cubic Ni(NO3)2 (space group Pa-3), temperature: 300 by Boltzmann equation in the hybrid HSE06 (remark: without scattering by spins) -> orientationally averaged κph at T = 300 K from the BTE with HSE06 force constants 1.99 W m-1 K-1, lattice contribution to the thermal conductivity at 300 K, minimized over direction (Boltzmann equation, HSE06 hybrid functional) 1.99 W m-1 K-1, highest-to-lowest directional ratio of lattice thermal conductivity κl at 300 K obtained by solving the BTE with HSE06 1.00
monoclinic CuZnGaTe3 (copper zinc gallium telluride) (space group Cm), temperature: 300, grain: 20 by Boltzmann equation in the hybrid HSE06 -> orientationally averaged κph at T = 300 K from the BTE with HSE06 force constants 9.19 W m-1 K-1, lattice contribution to the thermal conductivity at 300 K, minimized over direction (Boltzmann equation, HSE06 hybrid functional) 8.23 W m-1 K-1, highest-to-lowest directional ratio of lattice thermal conductivity κl at 300 K obtained by solving the BTE with HSE06 1.24, average phonon linewidth as a percentage of frequency at 300 K from a BTE calculation at the HSE06 level 1.20 %, wave-like tunneling fraction of κL at 300 K from the Boltzmann transport equation with HSE06 1.00 %, HSE06 mean lattice thermal conductivity κ_lat at 300 K including boundary scattering in 20 nm grains 2.19 W m-1 K-1
monticellite (CaMgSiO4) (space group Pnma), temperature: 300 by Boltzmann equation in the hybrid HSE06 -> orientationally averaged κph at T = 300 K from the BTE with HSE06 force constants 5.94 W m-1 K-1, lattice contribution to the thermal conductivity at 300 K, minimized over direction (Boltzmann equation, HSE06 hybrid functional) 4.44 W m-1 K-1, highest-to-lowest directional ratio of lattice thermal conductivity κl at 300 K obtained by solving the BTE with HSE06 1.51, average phonon linewidth as a percentage of frequency at 300 K from a BTE calculation at the HSE06 level 1.74 %, wave-like tunneling fraction of κL at 300 K from the Boltzmann transport equation with HSE06 7.38 % [measured: thermal conductivity 3.31 W/(m K) (polycrystal, 98.3% dense, 308 K, steady state on a machined disk)]
monoclinic Dy2MgTiO6 (dysprosium magnesium titanium oxide) (space group P2_1/c), temperature: 300 by Boltzmann equation in the hybrid HSE06 -> orientationally averaged κph at T = 300 K from the BTE with HSE06 force constants 4.75 W m-1 K-1, lattice contribution to the thermal conductivity at 300 K, minimized over direction (Boltzmann equation, HSE06 hybrid functional) 4.54 W m-1 K-1, highest-to-lowest directional ratio of lattice thermal conductivity κl at 300 K obtained by solving the BTE with HSE06 1.11, average phonon linewidth as a percentage of frequency at 300 K from a BTE calculation at the HSE06 level 2.67 %, wave-like tunneling fraction of κL at 300 K from the Boltzmann transport equation with HSE06 10.55 %
delafossite NdCuO2, temperature: 300 by Boltzmann equation in the hybrid HSE06 -> orientationally averaged κph at T = 300 K from the BTE with HSE06 force constants 18.40 W m-1 K-1, lattice contribution to the thermal conductivity at 300 K, minimized over direction (Boltzmann equation, HSE06 hybrid functional) 16.97 W m-1 K-1, highest-to-lowest directional ratio of lattice thermal conductivity κl at 300 K obtained by solving the BTE with HSE06 1.25, average phonon linewidth as a percentage of frequency at 300 K from a BTE calculation at the HSE06 level 2.47 %, wave-like tunneling fraction of κL at 300 K from the Boltzmann transport equation with HSE06 0.74 %
CuTaO3 (space group R-3c), temperature: 300 by Boltzmann equation in the hybrid HSE06 -> orientationally averaged κph at T = 300 K from the BTE with HSE06 force constants 5.34 W m-1 K-1, lattice contribution to the thermal conductivity at 300 K, minimized over direction (Boltzmann equation, HSE06 hybrid functional) 5.00 W m-1 K-1, highest-to-lowest directional ratio of lattice thermal conductivity κl at 300 K obtained by solving the BTE with HSE06 1.20, average phonon linewidth as a percentage of frequency at 300 K from a BTE calculation at the HSE06 level 4.43 %, wave-like tunneling fraction of κL at 300 K from the Boltzmann transport equation with HSE06 11.42 %
tetragonal Cd4BeTe5 (cadmium beryllium telluride) (space group I-4), temperature: 300 by Boltzmann equation in the hybrid HSE06 -> orientationally averaged κph at T = 300 K from the BTE with HSE06 force constants 4.29 W m-1 K-1, lattice contribution to the thermal conductivity at 300 K, minimized over direction (Boltzmann equation, HSE06 hybrid functional) 3.95 W m-1 K-1, highest-to-lowest directional ratio of lattice thermal conductivity κl at 300 K obtained by solving the BTE with HSE06 1.13, average phonon linewidth as a percentage of frequency at 300 K from a BTE calculation at the HSE06 level 1.19 %
hexagonal LuGaO3 (lutetium gallium oxide) (space group P6_3cm), temperature: 300 by Boltzmann equation in the hybrid HSE06 -> orientationally averaged κph at T = 300 K from the BTE with HSE06 force constants 13.74 W m-1 K-1, phonon thermal conductivity κph at 300 K in the direction of poorest heat conduction, calculated with HSE06 12.83 W m-1 K-1, highest-to-lowest directional ratio of lattice thermal conductivity κl at 300 K obtained by solving the BTE with HSE06 1.21, average phonon linewidth as a percentage of frequency at 300 K from a BTE calculation at the HSE06 level 2.10 %, wave-like tunneling fraction of κL at 300 K from the Boltzmann transport equation with HSE06 4.00 %